Calculated properties

DFT-r2SCAN gives CaYSi4 in I-4m2 a ΔE_hull of 43 meV/atom, a crystal binding energy relative to isolated atoms of 4.64 eV atom⁻¹, a D(EF) of 0.32 per eV per atom, a Sommerfeld constant without mass enhancement of 4.50 mJ/(mol K²) and a D_calc of 3.34 g/cc.
DFT-r2SCAN gives Hf3Rh4In in R-3m a ΔE_hull of 25 meV/atom, a crystal binding energy relative to isolated atoms of 6.29 eV atom⁻¹, a D(EF) of 0.62 per eV per atom, a Sommerfeld constant without mass enhancement of 11.60 mJ/(mol K²), a D_calc of 12.87 g/cc and a formation energy E_f calculated with spin–orbit coupling (SOC) of -0.889 eV atom⁻¹.
DFT-r2SCAN gives Ti4Co2Ge5 in Ibam a ΔE_hull of 95 meV/atom, a crystal binding energy relative to isolated atoms of 4.79 eV atom⁻¹, a D(EF) of 0.61 per eV per atom, a Sommerfeld constant without mass enhancement of 15.8 mJ/(mol K²) and a D_calc of 6.99 g/cc.
DFT-r2SCAN predicts that SrIrPdGa2 in I-4m2 has a ΔE_hull of 30 meV/atom, a crystal binding energy relative to isolated atoms of 4.43 eV atom⁻¹, a D(EF) of 0.42 per eV per atom, a Sommerfeld constant without mass enhancement of 5.00 mJ/(mol K²), a D_calc of 8.98 g/cc and a formation energy E_f calculated with spin–orbit coupling (SOC) of -0.684 eV atom⁻¹.
DFT-r2SCAN gives CaPd4Sn2 in I4/mcm a ΔE_hull of 0.0 meV/atom, a crystal binding energy relative to isolated atoms of 4.25 eV atom⁻¹, a D(EF) of 0.35 per eV per atom, a Sommerfeld constant without mass enhancement of 5.88 mJ/(mol K²), a D_calc of 8.52 g/cc and a formation energy E_f calculated with spin–orbit coupling (SOC) of -0.668 eV atom⁻¹.
DFT-r2SCAN gives Y3CoCu in C2/m a ΔE_hull of 84 meV/atom, a crystal binding energy relative to isolated atoms of 4.26 eV atom⁻¹, a D(EF) of 0.85 per eV per atom, a Sommerfeld constant without mass enhancement of 10.05 mJ/(mol K²) and a D_calc of 5.43 g/cc.
DFT-r2SCAN predicts that Sc2Zr4Al3N3 in C2/c has a ΔE_hull of 121 meV/atom, a crystal binding energy relative to isolated atoms of 5.89 eV atom⁻¹, a D(EF) of 0.28 per eV per atom, a Sommerfeld constant without mass enhancement of 7.9 mJ/(mol K²) and a D_calc of 4.89 g/cc.
DFT-r2SCAN gives Mn3Si in I4/mmm a ΔE_hull of 0.0 meV/atom, a crystal binding energy relative to isolated atoms of 3.87 eV atom⁻¹, a D(EF) of 0.40 per eV per atom, a Sommerfeld constant without mass enhancement of 3.80 mJ/(mol K²) and a D_calc of 6.66 g/cc. Experimentally, Mn3Si (Fm-3m) has a Sommerfeld coefficient of 68.8 mJ/(mol K²) (roughly, at low temperatures, from the heat capacity, on a polycrystal). Experimentally, Mn3Si (cubic, Fm-3m) has a density of 6.6 g/cm³.